DFT results

At the DFT-r2SCAN level, IrCoPbO6 [P-31c] shows a density of states within about 0.4 eV of the Fermi level of 0.621 states/eV per atom and an energy relative to the P312 order of 0.708 meV/atom. At the DFT-HSE06 level, N incorporated on the S sublattice in MgHgCd2S4 (magnesium mercury cadmium sulfide) [#121] shows a transition level above valence band (+3/+2) of 0.13 eV, a transition level below conduction band (+3/+2) of 2.08 eV, a transition level above valence band (+2/+1) of 0.47 eV, a transition level below conduction band (+2/+1) of 1.75 eV, a transition level above valence band (+1/-1) of 0.93 eV and a transition level below conduction band (+1/-1) of 1.29 eV. At the r2SCAN+rVV10 level, Bi2HgO4 (bismuth mercury oxide) [#12] shows an exfoliation energy of 37.9 meV/Å², an exfoliation energy of 120 meV/atom and a layer ionisation energy of 5.50 eV. According to r2SCAN+rVV10 shifted to the HSE06 gap, RbLaTe4 (rubidium lanthanum telluride) [#125] has a computed onset above band gap of 0.91 eV, an onset of direct absorption at 10 per μm of 2.12 eV, a direct absorption at 589 nm of 7.1 per μm and an efficiency of an ideal solar cell 0.5 μm thick by direct absorption of 10.8 %. According to DFT-r2SCAN, D019 trinickel aluminide has an interband ε2 (3 eV) of 9.8 and an interband ε2 (5 eV) of 8.1. At the DFT-r2SCAN level, AgGaO2 [C2/m] shows a volume of 12 Å³/atom. In the lab, AgGaO2 (Pna21) shows a volume of 13.59 Å³/atom (293 K, diffraction). At the HSE06 + SOC level, p-type conduction in Ba2ScTaS6 (barium scandium tantalum sulfide) [#14] shows a Seebeck coefficient at 900 K (doping 1e+18 per cm³) of 791 μV/K, a Seebeck coefficient at 900 K (doping 1e+19 per cm³) of 598 μV/K, a Seebeck coefficient at 900 K (doping 1e+20 per cm³) of 401 μV/K and a Seebeck coefficient at 900 K (doping 1e+21 per cm³) of 211 μV/K. According to DFT-r2SCAN, Mg2NiAg intermetallic [#123] has a plasma frequency of 6.78 eV, a rms Fermi velocity of 8.11 ×10⁵ m/s, a resistivity times mean free path of 9.34 ×10⁻¹⁶ Ω m², a lowest plasma frequency of 5.95 eV, a highest plasma frequency of 7.17 eV and a resistivity times mean free path along best axis of 8.29 ×10⁻¹⁶ Ω m².